Simulation summary

Compound	Space group	System	Theory	Remark	Result
NaTmS2(10-14) deposited on CaF2(110), coincidence cell 2	-	-	r2SCAN+rVV10	-	work of separation 0.979 J m⁻²; shortest interatomic distance across the interface 2.23 Å; interface dipole (ID) 1.77 eV
Na2Pr4O2Cl9	P21/m	(100) surface, ending in 4 Cl over 2 Na	r²SCAN	4f levels left out	tensile surface stress τ averaged over in-plane directions 0.4 N/m
SiO2	P6222	-1.6% uniaxial strain along [0001]	LDA	doubtful	m_h* (harmonic average over directions) 2.356 m_0
Sc2Co3Si (scandium cobalt silicide)	P63/mmc, hexagonal	(10-12) face	RPBE	on (10−12), next to Co and Sc, at a higher saddle than the lowest, with the bond at 1.27 Å	N2 dissociation TS energy (RPBE) 0.01 eV
V7O13	P-1	-	HSE	-	m*_DOS,h 3.2 m_0; valence-band effective DOS at 300 K 1.5e+20 cm^-3
Pm3Sm5N8 (promethium samarium nitride)	R-3m, rhombohedral	-	HSE	4f levels left out	theoretical band gap E_g 0.64 eV
KScGeBr6	P-31c, trigonal	-	r2SCAN+rVV10	-	number of 3p electrons per potassium atom in filled states 6.0; centre of gravity of the occupied K 3p states with respect to the top of the valence band -12.51 eV; number of 3d electrons per scandium atom in filled states 1.5; number of 4s electrons per germanium atom in filled states 2.0; centre of gravity of the occupied Ge 4s states with respect to the top of the valence band -5.78 eV; number of 4p electrons per germanium atom in filled states 1.6
CaC2S2O6F6	R-3	-	a hybrid's calculation of manganese's light (HSE06 ΔSCF on r2SCAN+U's structure, scaled to measurement)	-	Mn²⁺ photoluminescence (PL) energy 2.1 eV
K2Si4O9	P63/m	-	r2SCAN shifted to the HSE06 gap	-	E_onset (direct absorption, α = 1/μm) 7.92 eV; theoretical absorption onset relative to the band gap 1.28 eV; E_onset (direct absorption, α = 10/μm) 8.89 eV; direct contribution to the absorption coefficient at 589 nm 0.00 per μm; maximum theoretical PV efficiency for a 0.5-micrometer-thick absorber (direct absorption only) 0.0 %
orthorhombic-I ZrO2	Pbca, orthorhombic	Ta incorporated on the Zr sublattice	r2SCAN with HSE06 band edges	-	E(0/+1) - E_VBM 4.50 eV; E_CBM - E(0/+1) 0.88 eV
TiRhCoGe (titanium rhodium cobalt germanide)	R3m, rhombohedral	+0.8% biaxial strain in the (0001) plane	GGA-PBEsol	-	cell volume per atom 13.2 Å^3/atom
intermetallic LaIrCuGa2	P4/nmm, tetragonal	-	r²SCAN	metallic, and in good metals electrons carry most of the heat	Pugh's ductility index (B/G) 2.10; speed of longitudinal sound waves 4.28 km s⁻¹; S-wave velocity V_S 2.31 km s⁻¹; Debye velocity 2.58 km s⁻¹; characteristic Debye temperature Θ 290 K; minimum lattice thermal conductivity 0.71 W/mK
ordered ZrSb0.5As0.25P0.25	P-3m1, trigonal	-	r²SCAN	-	unscreened Drude plasma energy 2.40 eV; lowest principal unscreened plasma frequency 1.98 eV; lowest plasmon energy ħω_pl 17.75 eV; opaque-surface solar absorptance α_sol 48 %; T_vis of a 10 nm film 27 %; spectral width of the indefinite-permittivity range 0.00 eV
Sc4IrCoAu2	R-3m	-	r²SCAN	-	mean density of states in a window of roughly ±0.2 eV centred on E_F 0.533 states/eV per atom; spin polarization P close to the Fermi level -5.44 %; maximum site-projected spin moment 1.555 μ_B
Y2GeNbN5	Cmc21, orthorhombic	hole-type charge carriers	r2SCAN + spin-orbit coupling	The undoped crystal's own electrons and holes change the coefficient by 10 μV/K or more up to 10¹⁸ per cm³ at 600 K and up to 10¹⁹ at 900 K, and the second set's often at heavier doping and lower temperature too. Those values, of which some even have their sign reversed, hang on the gap, and on giving electrons and holes the same relaxation time. r2SCAN usually makes a gap too narrow. HSE06 gives these bands a gap of 1.09 eV	S at carrier concentration 1e+18 cm⁻³ and T = 600 K 518 μV K⁻¹; S at carrier concentration 1e+19 cm⁻³ and T = 600 K 401 μV K⁻¹; S at carrier concentration 1e+20 cm⁻³ and T = 600 K 219 μV K⁻¹; S at carrier concentration 1e+21 cm⁻³ and T = 600 K 92 μV K⁻¹
CaCuInTe3 (calcium copper indium telluride)	Cm, monoclinic	-	DD-r2SCANH with spin-orbit coupling	-	theoretical band gap E_g 1.49 eV
Y4CSe3	I4/mmm	-	r²SCAN	-	plasma frequency 4.15 eV; RMS Fermi velocity 6.40 ×10⁵ m/s; figure of merit ρ_0λ 19.4 ×10⁻¹⁶ Ω m²; minimum plasma energy ħω_p 3.48 eV; ħω_p (max) 4.45 eV; resistivity–mean free path product along the best axis 17.3 ×10⁻¹⁶ Ω m²
K3ZnH5 (potassium zinc hydride)	I4/mcm, tetragonal	(101) face, outermost layer a half layer of H, subsurface H and K, from the bulk band edges	HSE	-	CBM depth below vacuum 0.56 eV
SmBiO2Br2	P4mm, tetragonal	-	GGA-PBEsol	-	cell length a 3.907 Å; lattice constant c 7.958 Å; D_calc 7.532 g/cm³; mean nearest-neighbor separation 2.590 Å; mean bond length at the Sm site for 4-fold coordination 2.313 Å
ordered InTe0.75S0.25	P63mc, hexagonal	-	r2SCAN+rVV10	-	D_calc 5.45 g/cm³; formation energy ΔE_cp relative to the most competing phases 37 meV atom⁻¹; E_coh 3.12 eV per atom
intermetallic Y2Ga6Al	P-3m1, trigonal	-	r²SCAN	-	⟨v_F²⟩^(1/2) 0.77 ×10⁶ m/s; ħω_ln 13 meV; λ-weighted rms phonon frequency √⟨ω²⟩ 17 meV; λ⟨ω²⟩ 120 meV²; phonon energy at which the cumulative electron-phonon coupling λ(ω) reaches half its total 14 meV; high-energy cut-off of the phonon spectrum 41 meV
RbAg(OH)4	C2/m, monoclinic	-	HSE	-	theoretical minimum direct band gap 3.24 eV
graphite–monolayer GaS interface	-	-	r2SCAN+rVV10 with HSE06 band edges	this method failed a lab check: a barrier's change between two contacts, against spectra	n-type barrier height 1.00 eV; p-type barrier height 2.27 eV
CuRuO4 (copper ruthenium oxide)	I41/a, tetragonal	-	r2SCAN+U+rVV10	-	magnitude of C_Q(Ru) 51.4 MHz; highest zero-field quadrupole resonance frequency of the Ru nuclei 15.4 MHz; V_zz at the O nucleus 7.86 ×10²¹ V/m²; asymmetry parameter η of the O EFG tensor 0.22; magnitude of C_Q(O) 4.87 MHz; highest zero-field quadrupole resonance frequency of the O nuclei 1.45 MHz